First-principles data

orthorhombic ordered Mg0.5Zn0.5 [#51] / MACE-MPA-0 (machine-learned potential) / average volume per atom 17.9 Å³/atom
monoclinic GeNaNbO5 [#9] / r2SCAN+rVV10 / density 4.39 g/cm^3 / decomposition energy ΔEd (compound minus competing phases) 14 meV per atom / cohesive energy Ec 5.71 eV/atom
tetragonal Ba2IrO4 [#139] / r2SCAN+rVV10 / formation enthalpy -2.19 eV/atom
trigonal B2InN2P [#156] / PBE / average volume per atom 11.3 Å³/atom
cubic BaCl6Cs2Mg [#225] / r2SCAN+rVV10 / density 3.29 g/cm^3 / decomposition energy ΔEd (compound minus competing phases) 50 meV per atom / cohesive energy Ec 3.85 eV/atom
LiBS4 [C2/c] / the learned potential PET-MAD, at its own relaxed structure and not DFT's / MLIP-relaxed volume 18.82 Å³/atom / MLIP formation energy (MLIP-relaxed structures) -0.547 eV/atom / ML-potential decomposition energy (negative if stable, all structures relaxed with the same potential) 78 meV per atom
γ′-CFe4 / r2SCAN / average volume per atom 11.0 Å³/atom
TaV2 Laves phase [#227], biaxial ε∥ = +2%, (001) plane / LDA / D(E) averaged from about 0.2 eV below to about 0.2 eV above EF 1.194 states/eV per atom / strain energy per atom 7.164 meV per atom / mean in-plane stress σ∥ (positive = tensile) 4.415 GPa
rhombohedral GaO3Rh [#148] / r2SCAN / electron Fröhlich coupling constant α 1.03 / binding energy of the large electron polaron 69.0 meV / Fröhlich αh 2.62 / large hole polaron binding energy 179.9 meV / ⟨ħω_LO⟩ 66 meV / ε∞ (polaron model input) 6.71
rock salt zinc(II) oxide, pressure: 12 GPa / LDA (remark: without LO-TO splitting) / ω_max(Γ) 303 cm-1; vs experimental value: ZnO (P63mc): highest zone-centre phonon 552 cm⁻¹ (the silent B1 mode, at 10 K, by inelastic neutron scattering, on a single crystal)
berndtite (tin(IV) sulfide) [#164], ε_biax = -3% in the (0001) plane, all other strains zero / LDA (VWN) / me* 0.33 m_e
tetragonal plutonium monoboride [#139] / PBE / average volume per atom 17.1 Å³/atom; vs experimental value: PuB (Fm-3m): volume 14.75 Å³/atom (diffraction)
tetragonal Ba4Co2I5S4 [#87] / r2SCAN+rVV10 (remark: the magnetic order is undecided) / magnetic moment per atom 0.07 μB per atom
rhombohedral Ba2FeO6Ru [#166] / r2SCAN / magnetic moment per atom 0.00 μB per atom
tetragonal ordered Cs0.5Li0.5MnSb [#107] / HSE06 / maximum on-site magnetic moment 4.37 μ_B / magnetization 0.00 T
orthorhombic Ge7Pa3Si2 [#38] / r2SCAN / density 8.69 g/cm^3 / decomposition energy ΔEd (compound minus competing phases) 110 meV per atom / cohesive energy Ec 4.93 eV/atom / density of states at the Fermi energy 0.73 per eV per atom
monoclinic F6LuSb [#8] / PBE0 / calculated smallest valence-to-conduction band separation at the same k-point 6.85 eV / density 6.58 g/cm^3 / decomposition energy ΔEd (compound minus competing phases) 138 meV per atom
tetragonal AuLuPt [#107] / PBEsol with the coupling to phonons / Sommerfeld constant γ 4.09 mJ/(mol K²)
monoclinic B2FLi2NaO4 [#15] / r2SCAN / magnetic moment per atom 0.00 μB per atom
orthorhombic Al2Ca3Si2 [#71] / r2SCAN / magnetic moment per atom 0.00 μB per atom
CsRbNaPO4 [P21/m], temperature: 300 / Boltzmann equation in r2SCAN / avg. lattice thermal conductivity (LTC) at 300 K with the r2SCAN meta-GGA 0.90 W/mK
orthorhombic Ni3O4 [#65] / r2SCANh / calculated smallest valence-to-conduction band separation at the same k-point 1.78 eV / density 5.84 g/cm^3
rhombohedral Cl8Mn3Na2 [#166] / PBE / average volume per atom 24.7 Å³/atom; vs experimental value: volume 24.19 Å³/atom (diffraction)
Na2Be2O3 [I213] / HSE06 / magnetic moment per atom 0.00 μB per atom
rock salt caesium chloride / PBE / calculated Eg^dir 4.760 eV; vs experimental value: CsCl (Pm-3m): band gap 8.2 eV
tetragonal Ge2P2Sr [#105], start: r²SCAN / G0W0@r2SCAN / minimum direct gap from r²SCAN-based G₀W₀ 1.38 eV / smallest vertical gap minus band gap by single-shot GW on r2SCAN orbitals 0.12 eV
cubic germanium [#225] / r2SCAN / density 6.34 g/cm^3 / cohesive energy Ec 3.30 eV/atom / density of states at the Fermi energy 0.43 per eV per atom; vs experimental value: Ge (Fd-3m): cohesive energy 3.85 eV per atom (experimental); Ge (α, Fd-3m): density 5.32 g/cm³
glaserite-type thallium(I) molybdate / r2SCAN+rVV10 / density 7.10 g/cm^3 / cohesive energy Ec 4.83 eV/atom
cubic barium carbonate [#198] / PBE / average volume per atom 16.1 Å³/atom; vs experimental value: BaCO3 (Pnma): volume 15.23 Å³/atom (298 K, diffraction)
tetragonal ordered Sc0.5Al0.5N [#115], biaxial ε∥ = -1.6%, (001) plane / r2SCAN+rVV10 / strain energy per atom 4.021 meV per atom / mean in-plane stress σ∥ (positive = tensile) -3.359 GPa
orthorhombic Br2ClV [#70] / r2SCAN+U / density 3.69 g/cm^3 / decomposition energy ΔEd (compound minus competing phases) 4 meV per atom
rhombohedral sodium azide [#166], biaxial ε∥ = +1.6%, (0001) plane / PET-OMAD-S (machine-learned potential) / average volume per atom 15.0 Å³/atom